Computed values

MgSO4 [Pnma] by r2SCAN => atomic volume 11.4 Å^3/atom; vs measured: volume 11.35 Å³/atom (293 K, diffraction)
C13H16N2O3Pd [P-1] by r²SCAN+rVV10 => atomic volume 9.0 Å^3/atom
Ti3VCN3 [Pmm2] by r2SCAN => atomic volume 9.4 Å^3/atom
LaInMo2O8 [P-3m1] by r²SCAN+U => atomic volume 20.5 Å^3/atom